DFT results

NiAl(110) on a MoB(110) substrate; r2SCAN+rVV10; interfacial cleavage energy 3.42 J m⁻²; adhesion energy W_ad (capped at twice the metal's surface energy) 3.42 J m⁻²; θ_c 45 °; interfacial separation 1.53 angstrom
Cu4Al [P21/m]; DFT (r2SCAN); plasma frequency 7.60 eV; v_F,rms 9.72 ×10⁵ m/s; electrical resistivity times electron MFP 8.63 ×10⁻¹⁶ Ω m²; ω_p,min 6.44 eV; maximum plasma frequency 8.95 eV; ρλ along the most favorable axis 6.34 ×10⁻¹⁶ Ω m²
Ba2MnRhO6 [Fm-3m]; hybrid DFT (HSE06); maximum absolute local magnetic moment on Mn (atomic-sphere integration) 3.23 μB; maximum absolute local magnetic moment on Rh (atomic-sphere integration) 1.20 μB; maximum absolute local magnetic moment on O (atomic-sphere integration) 0.11 μB
ZrO2 with a crystalline IrMo overlayer, with 4.5 interfacial O atoms per nm²; DFT (r2SCAN) (remark: a learned potential made the glass); work function of the separated electrode 5.573 eV; unrelaxed W_ad 3.158 J m⁻²
AlRbF4 [P4/mbm, tetragonal]; DFT (r2SCAN); bulk modulus B_0 52 GPa
La3SbO7 [Cmcm, orthorhombic]; DFT (r2SCAN); lanthanum phonon band centre 135 1/cm; antimony phonon band centre 238 1/cm; oxygen phonon band centre 383 1/cm
TlAgTe [Pnma]; r2SCAN+rVV10; ratio of bulk modulus to shear modulus 3.73; compressional wave velocity 2.61 km/s; shear sound velocity 1.16 km/s; average sound velocity 1.31 km/s; Debye temperature 129 K; minimum lattice thermal conductivity κ_min 0.30 W m-1 K-1
SnInSe2 [I4mm, tetragonal]; r2SCAN+rVV10; luminous transmittance T_lum for a 10 nm thin film 29 %; width of the hyperbolic frequency range 0.20 eV; average interband ε₂ between 800 and 2500 nm 7.9
InPtY [P-62m, hexagonal]; DFT (r2SCAN); average interband ε₂ between 800 and 2500 nm 22
ZrAs2 [Pnma, orthorhombic]; DFT-PBEsol; volume per atom 18.6 Å³/atom [lab value: volume 18.87 Å³/atom (diffraction)]
NiSi2 [Fm-3m, cubic], Re(Ni) defect, 1 out of 8; optB88-vdW (remark: doubtful: it includes the strain energy of another functional's geometry); substitution energy E_sub 1.20 eV
La2PdO2 [I4/mmm]; DFT (r2SCAN); bandgap (r2SCAN, SOC not included) 0.51 eV
Al2AuPtCa [P4/nmm, tetragonal]; DFT (r2SCAN); ρλ along the worst axis 20.4 ×10⁻¹⁶ Ω m²
TaZr2Te6 [C2/m, monoclinic]; TPSS (remark: doubtful: it includes the strain energy of another functional's geometry); E_form -0.70 eV/atom
SnIrPa [F-43m, cubic]; DFT (r2SCAN); calculated band gap 0.23 eV
RuAcO4Br [C2/m, monoclinic]; hybrid DFT (HSE06); maximum absolute local magnetic moment on Ru (atomic-sphere integration) 0.79 μB; maximum absolute local magnetic moment on O (atomic-sphere integration) 0.19 μB
ZnMnIn2F6 [Fm-3m, cubic], (110) plane strained biaxially by +1%; r2SCAN+rVV10; total magnetic moment per atom 0.50 μ_B/atom
Al2Gd6GeS14 [P3, trigonal]; DFT (r2SCAN); Curie–Weiss temperature -8.2 K
CrBaO4 [I4_1/amd, tetragonal], (100) surface, film 11.7 angstroms in thickness; hybrid DFT (HSE06); calculated minimum direct band gap 4.171 eV [lab value: bulk CrBaO4 (Pnma): band gap 2.63 eV (powder, UV-visible diffuse reflectance)]
CoGeTe3 [R-3, rhombohedral]; r2SCAN+rVV10; calculated band gap 0.29 eV
MgBaSi [P4/nmm, tetragonal]; DFT (r2SCAN); number of electrons in occupied 5p states per Ba atom 6.0; barycentre of the filled part of the Ba 5p band referenced to the Fermi energy -14.07 eV; number of electrons in occupied 3p states per Si atom 4.4; barycentre of the filled part of the Si 3p band referenced to the Fermi energy -1.70 eV
IO2F [Cc, monoclinic], +3% biaxial strain parallel to (010), zero out-of-plane strain; r2SCAN+D3(BJ) (remark: doubtful: it relaxed to a cell whose proportions differ from the given one's by over 8%); wavenumber of the lowest-lying optical phonon at the Brillouin zone centre (negative if imaginary) 79.72 1/cm
Ga4Sc2Sr [Immm, orthorhombic]; DFT (r2SCAN); real part of the dielectric function at 633 nm 0.75; imaginary dielectric function ε_2(633 nm) 14
BaCa2(CO3)2F2 [Cmcm]; DFT (r2SCAN); phonon free energy F_ph(50 K) 86 meV atom⁻¹; phonon free energy F_ph(100 K) 85 meV atom⁻¹; phonon free energy F_ph(200 K) 74 meV atom⁻¹; phonon free energy F_ph(298 K) 57 meV atom⁻¹; phonon free energy F_ph(600 K) -30 meV atom⁻¹; phonon free energy F_ph(1000 K) -196 meV atom⁻¹
melanothallite (Cu2OCl2), T = 600 K; DFT (r2SCAN); cubic force at classical thermal amplitudes (% of harmonic) 29; four-phonon percentage of the total scattering rate of heat-carrying phonons 27; percentage of κ_lat carried by phonon coherences 14
Zn3PdY3Ge2 [P-62m, hexagonal]; DFT (r2SCAN); stiffness matrix element C11 138 GPa; stiffness matrix element C12 39.5 GPa; stiffness matrix element C13 82.7 GPa; stiffness matrix element C33 145 GPa; stiffness matrix element C44 76.1 GPa
Ti2Pt2In [P4/mbm]; DFT (r2SCAN); EFG V_zz (Ti) 4.34 ×10²¹ V/m²; EFG asymmetry parameter η at the Ti site 0.39; Ti NQCC (absolute value) 25.9 MHz; frequency of the uppermost Ti NQR line 5.47 MHz; EFG V_zz (In) 6.98 ×10²¹ V/m²; EFG asymmetry parameter η at the In site 0.00
Mn2BaO3 [Immm, orthorhombic], T = 300 K; r2SCAN+U; frequency at 50% cumulative lattice thermal conductivity 60 1/cm; frequency at 90% cumulative lattice thermal conductivity 251 1/cm
Ni7Cr [Fm-3m, cubic], neutral V(Cr) defect, supercell size: 32 atoms; DFT-PBEsol; average nearest-neighbor outward relaxation at the defect site -0.017 angstrom; largest displacement of a host atom 0.017 angstrom
InLiRbCsH6 [P3m1, trigonal], (0001) plane strained biaxially by -1.6%; hybrid DFT (HSE06); calculated minimum direct band gap 2.813 eV
Al3In4ZnBa2 [P-4m2, tetragonal]; DFT (r2SCAN); unscreened Drude plasma frequency ħω_p 3.89 eV; minimum unscreened plasma energy over polarizations 2.30 eV; lowest plasmon energy 11.08 eV; α_s (opaque sample) 40 %; luminous transmittance T_lum for a 10 nm thin film 16 %; width of the hyperbolic frequency range 0.00 eV
MgBaTe2O7 [Ama2, orthorhombic], electron transport; HSE06 + spin-orbit coupling; 600 K Seebeck coefficient when doped to 1e+18 carriers per cubic centimeter -632 μV K⁻¹; 600 K Seebeck coefficient when doped to 1e+19 carriers per cubic centimeter -434 μV K⁻¹; 600 K Seebeck coefficient when doped to 1e+20 carriers per cubic centimeter -237 μV K⁻¹; 600 K Seebeck coefficient when doped to 1e+21 carriers per cubic centimeter -59 μV K⁻¹